RbZnScTe3 in Cmcm by r2SCAN+rVV10, averaged at 300 K => ⟨mh*⟩ 0.38 mₑ
Ba2CdAs2 in Ibam, #72, neutral V_Cd defect, Cd-rich by r2SCAN => formation energy E_f 1.45 eV
GaS (gallium(II) sulfide) in R-3m, #166 by SevenNet-l3i5+D3(BJ) (machine-learned potential) => atomic volume 21.5 Å^3/atom; vs lab value: GaS (P63/mmc): volume 21.57 Å³/atom (diffraction)
TiMoN2 in P-6m2, #187 by vdW-DF-C09 => atomic volume 9.7 Å^3/atom
cubic boron arsenide, -0.75% uniaxial strain along [110] by PBEsol => ρ_calc 5.250 g/cm3, mean distance to the closest neighbouring atom 2.062 Å, shortest center-to-vertex distance in the B coordination polyhedron 2.062 Å, maximum first-shell bond length around boron 2.068 Å, ⟨ε⊥⟩ 0.105 %; vs lab value: unstrained BAs (F-43m): density 5.22 g/cm³
CsWCl4 in Cmcm, #63 by r2SCAN+U => net spin moment 0.00 μ_B/atom
CsPdBr3 in P21/c by r2SCAN+rVV10 => net spin moment 0.00 μ_B/atom
NaNCO in R3m, +1.5% biaxial strain in the (0001) plane, other dimensions held by r2SCAN => electron band mass 0.64 mₑ
Ra4TiSi3O12 in Pm, #6 by HSE06 => calculated minimum vertical gap between the valence and conduction bands 5.74 eV, ρ_calc 6.39 g/cm3, formation energy ΔEcp relative to the most competing phases 82 meV atom⁻¹
CaGa2SbH2 in P1, #1 by r2SCAN => ρ_calc 4.34 g/cm3, formation energy ΔEcp relative to the most competing phases 48 meV atom⁻¹, E_coh 2.88 eV atom⁻¹
Li6TiI8 in Fm-3m, #225 by r2SCAN => ρ_calc 4.22 g/cm3, formation energy ΔEcp relative to the most competing phases 23 meV atom⁻¹, E_coh 2.89 eV atom⁻¹
Ge3Si2C(010) surface in Cm, #8, 5.4 Å film by PBEsol => calculated Eg 0.00 eV